First-principles data

Formula & Symmetry & Case & Theory & Remark & Result & experiment \\
\hline
rock-salt magnesium sulphide & Fm-3m, #225 & - & revPBE & - & formation energy -1.38 eV/atom & formation enthalpy = -348 kJ/mol (niningerite, 298.15 K) \\
bismuth titanate niobate (Bi3TiNbO9) & I4mm, #107 & - & r2SCAN meta-GGA & - & electrons per atom (filled shells, Nb 4d) 2.5; band centre from the valence band top (filled shells, Nb 4d) -4.09 eV; electrons per atom (filled shells, O 2p) 4.9; band centre from the valence band top (filled shells, O 2p) -2.71 eV & - \\
Ni2InCuSn4 & P-3m1, #164 & - & r2SCAN meta-GGA & - & volume 19.8 Å³/atom & - \\
FrSrAs & P4/nmm, #129 & - & r²SCAN+rVV10 & - & bulk modulus 20 GPa & - \\
tungsten(VI) oxytetrabromide (WOBr4) & I4, #79 & - & r²SCAN+rVV10 & - & mean Bader basin volume (W) 11.4 Å³; mean Bader basin volume (O) 13.2 Å³; mean Bader basin volume (Br) 33.1 Å³ & - \\
IrPdAl2 & Fm-3m, #225 & - & r2SCAN meta-GGA & - & interband ε2 (3 eV) 7.5; interband ε2 (5 eV) 5.2 & - \\
Ag2CuPO4 & P1, #1 & - & r2SCAN meta-GGA & signs depend on the cell's orientation & piezoelectric strain coefficient (d31) -7.0 pC/N; piezoelectric strain coefficient (d32) 6.7 pC/N; piezoelectric strain coefficient (d33) 2.6 pC/N; piezoelectric strain coefficient (d34) 12.3 pC/N; piezoelectric strain coefficient (d35) -2.1 pC/N; piezoelectric strain coefficient (d36) -12.7 pC/N & - \\
germanium(IV) sulfide (GeS2) & P42/nmc, #137 & - & rev-vdW-DF2 & - & volume 22.3 Å³/atom & GeS2 (I-42d): volume = 22.88 Å³/atom (diffraction) \\
Sc4O4Se3 & Amm2 & - & r²SCAN+SOC & The undoped crystal's own electrons and holes change the coefficient by 10 μV/K or more up to 10¹⁸ per cm³ at 900 K, and the second set's often at heavier doping and lower temperature too. Those values hang on the gap, and on giving electrons and holes the same relaxation time. r2SCAN usually makes a gap too narrow. HSE06 gives these bands a gap of 1.39 eV & undoped conductivity over relaxation time (a, 600 K) 0.0074 ×10¹⁸ per Ω m s; undoped conductivity over relaxation time (a, 900 K) 0.27 ×10¹⁸ per Ω m s; undoped conductivity over relaxation time (b, 600 K) 0.0012 ×10¹⁸ per Ω m s; undoped conductivity over relaxation time (b, 900 K) 0.036 ×10¹⁸ per Ω m s & - \\
CdNiSn2N4 & I-4 & 1 + 1 superlattice & WC & - & density of states within about 0.4 eV of the Fermi level 0.341 states/eV per atom; spin polarisation near the Fermi level -84.28 %; largest spin moment on one atom 1.354 μB & - \\
bilayer with Bi2Se3 on top of phosphorene & - & - & HSE06 with r²SCAN's spin-orbit shift & unreliable, as it has next to no gap & calculated lower sheet's gap 1.55 eV & - \\
Cd4FeOSe4 & I-4, #82 & (100) face, 9.1 Å thick & DFT (PBEsol) & - & density of states within about 0.2 eV of the Fermi level 0.337 states/eV per atom; spin polarisation near the Fermi level -94.70 %; largest spin moment on one atom 3.182 μB & - \\
WMo2S5Te & P3m1, #156 & -0.5% (0001) biaxial strain & r²SCAN+D3(BJ) & without LO-TO splitting & highest zone-center phonon frequency 467 cm-1 & - \\
LiBa2ReN4 & P21/m, #11 & K substituting for Ba (KBa), Wyck. 2e, frac. coords [0.69, 0.25, 0.42] & r²SCAN with HSE06 band edges & further charges may be stable & transition level above valence band (0/-1) 0.67 eV; transition level below conduction band (0/-1) 2.16 eV & - \\
C12H18Cl2N2O2 & P-1, #2 & - & r²SCAN+rVV10 & - & elastic constant (C44) 5.1 GPa; elastic constant (C55) 4.0 GPa; elastic constant (C66) 10.1 GPa; elastic constant (C14) -0.6 GPa; elastic constant (C15) 0.5 GPa; elastic constant (C16) 2.0 GPa & - \\
Ba2CaPo3 & P-3m1 & - & r²SCAN+rVV10 shifted to the HSE06 gap & - & calculated onset above band gap 0.50 eV; onset of direct absorption at 10 per μm 2.58 eV; direct absorption at 589 nm 0.00 per μm; efficiency of an ideal solar cell 0.5 μm thick by direct absorption 10.3 % & - \\